crystal; space group; case; experiment; method; remark; result
vertical MoSe2/phosphorene heterostructure of monolayers; -; -; -; r2SCAN+rVV10; -; "binding energy 18.56 meV/Å²; spacing 3.481 Å; interface dipole -0.036 eV"
Cs2UCl5F; Cm; -; -; r2SCAN+U; -; "electron mass (at 10° from a) 19 m_e; electron mass (at 10° from the normal to the ab plane) 20 m_e; electron mass (along b) 26 m_e"
La6BiAs3P2; C2/m, no. 12; -; -; r2SCAN+rVV10; -; "colour CIELAB (L*) 63; colour CIELAB (a*) 2; colour CIELAB (b*) -2; colour CIELAB (C*) 3"
SrCuZnGe2; I-4m2; -; -; DFT (r2SCAN); -; "interband ε2 (3 eV) 17; interband ε2 (5 eV) 8.4"
Ni3TeO6; C2; -; Ni3TeO6 (R3): volume 10.34 Å³/atom (diffraction), formation enthalpy -1265 kJ/mol, or -1.311 eV/atom (powder, 298 K, transpiration vapour pressure); the learned potential PET-OMATPES, at its own relaxed structure and not DFT's; -; "volume in a learned potential, at its own relaxed structure 11.18 Å³ per atom; formation energy in a learned potential, at its own relaxed structures -1.099 eV per atom; energy above rivals in a learned potential, at its own relaxed structures 74 meV per atom"
gadolinium tritelluride (GdTe3); -; bromine-for-tellurium substitution (6-fold site) in a sheet, site fraction 1/24; -; hybrid DFT (HSE06); doubtful; spin polarisation near the Fermi level 3.77 %
K3TaTeSe3; R3m, no. 160; -; -; r2SCAN+rVV10 shifted to the HSE06 gap; -; "refractive index at long wavelengths 2.21; electronic permittivity 4.89; refractive index at 589 nm 2.42; birefringence at long wavelengths 0.011; birefringence at 589 nm 0.040; onset of direct absorption at 1 per μm 2.74 eV"
La6PtS5; C2/m, no. 12; -; -; r2SCAN+rVV10; -; "states at the Fermi level per eV per atom of its element (La 5d) 0.61; states at the Fermi level per eV per atom of its element (La 4f) 0.083; states at the Fermi level per eV per atom of its element (Pt 5d) 0.055; states at the Fermi level per eV per atom of its element (S 3p) 0.046"